DFT results

ScGaAlN₃ (space group I4mm, #107), +4.5% shear strain between [110] and [001] | SCAN | hole effective mass (harmonic mean over directions) 0.375 m_0 | E_strained − E_unstrained 12.89 meV per atom | shear stress component 9.390 GPa
PbGeSSe (space group Pm, #6) | rev-vdW-DF2 (remark: doubtful: the gap is so narrow that the bands may be inverted) | hole effective mass (harmonic mean over directions) 0.385 m_0
rock-salt SrS (space group Fm3̄m, #225) | GLLB-SC | hole effective mass (harmonic mean over directions) 0.643 m_0
GaAl₂N₂P (space group P2₁, #4) | GLLB-SC (remark: doubtful) | hole effective mass (harmonic mean over directions) 0.565 m_0
tetragonal PbTiO₃, +1% biaxial strain in the (001) plane | DFT-PBEsol | hole effective mass (harmonic mean over directions) 0.479 m_0 | modulus of rigidity (Hill average) 49.38 GPa | polycrystalline Young's modulus (Hill) 124.6 GPa | c11 242.8 GPa | c12 99.71 GPa; vs measured: unstrained PbTiO3 (P4mm): Young's modulus 81 GPa (298 K), C11 235 GPa (single crystal, Brillouin scattering), C12 101 GPa (Brillouin scattering)
wurtzite Si₀.₅Ge₀.₅ (space group P6₃mc, #186), -1.6% biaxial strain in the (0001) plane | DFT-PBEsol (remark: doubtful: the gap is so narrow that the bands may be inverted) | hole effective mass (harmonic mean over directions) 0.183 m_0
zinc-blende ZnS, at 7.5 GPa | DFT-PBEsol | hole effective mass (harmonic mean over directions) 0.362 m_0 | modulus of rigidity (Hill average) 32.71 GPa | polycrystalline Young's modulus (Hill) 89.40 GPa | c11 136.7 GPa | c12 99.37 GPa; vs measured: ZnS (F-43m) at ambient pressure: Young's modulus 74.5 GPa (Cleartran grade); ZnS (cubic (-43m), F-43m) at ambient pressure: C12 64.8 GPa (single crystal); ZnS (sphalerite, F-43m) at ambient pressure: shear modulus 32.3 GPa; ZnS (zincblende, F-43m) at ambient pressure: hole mass 0.59 m_e (300 K); ZnS (β, F-43m) at ambient pressure: C11 104.62 GPa (single crystal)
vacancy-ordered double perovskite Cs₂SnCl₆, +1% biaxial strain in the (001) plane, other dimensions held | DFT (LDA) (remark: doubtful) | hole effective mass (harmonic mean over directions) 1.834 m_0
HfTi3O8 (space group C2/m), +2% biaxial strain in the (100) plane | DFT-PBEsol | hole effective mass (harmonic mean over directions) 2.596 m_0 | E_strained − E_unstrained 8.484 meV per atom | ⟨σ_∥⟩ (tension positive) 6.533 GPa
rock-salt CaSe | PBEsol+D3 | hole effective mass (harmonic mean over directions) 0.366 m_0
ordered Hg₀.₂₅Zn₀.₇₅S (space group P3m1, #156) | PBE+D3(BJ) | hole effective mass (harmonic mean over directions) 0.425 m_0
zinc-blende CdTe (space group F-43m), +1% biaxial strain in the (001) plane | DFT-PBEsol | hole effective mass (harmonic mean over directions) 0.126 m_0 | modulus of rigidity (Hill average) 14.14 GPa | polycrystalline Young's modulus (Hill) 38.01 GPa | E_strained − E_unstrained 0.816 meV per atom | ⟨σ_∥⟩ (tension positive) 0.396 GPa; vs measured: unstrained CdTe (F-43m): hole mass 0.72 m_e, shear modulus 14.2 GPa; unstrained CdTe (cubic, F-43m): Young's modulus 36.52 GPa
cubic CsCdCl3 (space group Pm-3m) | mBJ (remark: doubtful) | hole effective mass (harmonic mean over directions) 0.784 m_0
pyrochlore In₂Ge₂O₇ | MS2 | hole effective mass (harmonic mean over directions) 1.770 m_0
Na₄Br₃F (space group Pm3̄m, #221) | DFT-PBEsol (remark: doubtful) | hole effective mass (harmonic mean over directions) 1.461 m_0
MgZn₅O₆ (space group Cm, #8), -2.25% biaxial strain in the (001) plane, other dimensions held | DFT-PBEsol | hole effective mass (harmonic mean over directions) 0.631 m_0 | E_strained − E_unstrained 12.61 meV per atom | ⟨σ_∥⟩ (tension positive) -7.636 GPa
Sr₂SbNbO₆ (space group I4/m, #87) | DFT-PBEsol | hole effective mass (harmonic mean over directions) 0.311 m_0
LaLuSc2O6 (space group P-3m1) | DFT-r2SCAN | hole effective mass (harmonic mean over directions) 2.014 m_0
Ba2TiPbO6 (space group Amm2), -4.5% uniaxial strain along [100], other dimensions held | DFT-PBEsol | hole effective mass (harmonic mean over directions) 0.740 m_0 | E_strained − E_unstrained 24.54 meV per atom | tension-positive uniaxial stress -12.72 GPa
ordered AlAs₀.₂Sb₀.₈ (space group Imm2, #44) | DFT-PBE | hole effective mass (harmonic mean over directions) 0.313 m_0
3C-SiC (space group F4̄3m, #216), +2% uniaxial strain along [001] | mBJ | hole effective mass (harmonic mean over directions) 0.505 m_0; vs measured: unstrained SiC (3C, F-43m): hole mass 0.45 m_e
Na₃Ba₃BiP₂ (space group P6̄, #174) | DFT-PBEsol | hole effective mass (harmonic mean over directions) 0.225 m_0
ZnSiN₂ (space group R3m, #160) | PBE+D3(BJ) | hole effective mass (harmonic mean over directions) 0.588 m_0 | modulus of rigidity (Hill average) 91.11 GPa | polycrystalline Young's modulus (Hill) 233.6 GPa | c11 324.7 GPa | c12 113.8 GPa
Hf₄Ni₄SnGe₃ (space group P4̄3m, #215) | DFT-PBEsol | hole effective mass (harmonic mean over directions) 0.527 m_0 | modulus of rigidity (Hill average) 88.56 GPa | polycrystalline Young's modulus (Hill) 222.8 GPa | highest Γ-point phonon frequency of the simulation cell 265.8 cm^-1 | energy relative to the composition-weighted average of HfNiSn and HfNiGe in their F4̄3m forms 20.61 meV per atom | ν_H 0.258
NaN3 (space group R-3m), +3% uniaxial strain along [0001] | mBJ | hole effective mass (harmonic mean over directions) 3.073 m_0
ordered Sc₀.₅In₀.₅N (space group P4̄m2, #115) | optB88-vdW | hole effective mass (harmonic mean over directions) 1.097 m_0
ordered GeS₀.₂₅Se₀.₇₅ (space group Pm, #6), -1% biaxial strain in the (001) plane | rev-vdW-DF2 (remark: doubtful) | hole effective mass (harmonic mean over directions) 0.563 m_0
BaMg₂Sb₂ (space group P3̄m1, #164) | DFT-PBE | hole effective mass (harmonic mean over directions) 0.233 m_0
ordered AlAs₀.₅Sb₀.₅ (space group P4̄m2, #115), at 4 GPa | DFT (LDA) | hole effective mass (harmonic mean over directions) 0.202 m_0
CaMg₂Sb₂ (space group P3̄m1, #164), -1.5% biaxial strain in the (0001) plane | PBEsol+D3(BJ) | hole effective mass (harmonic mean over directions) 0.232 m_0 | E_strained − E_unstrained 4.045 meV per atom | ⟨σ_∥⟩ (tension positive) -1.658 GPa
CdMg2N2 (space group P-3m1) | DFT-PBEsol (remark: doubtful) | hole effective mass (harmonic mean over directions) 1.307 m_0
Ba2In2O5 (space group Ima2), -2.25% uniaxial strain along [100], other dimensions held | DFT-PBEsol (remark: doubtful) | hole effective mass (harmonic mean over directions) 0.708 m_0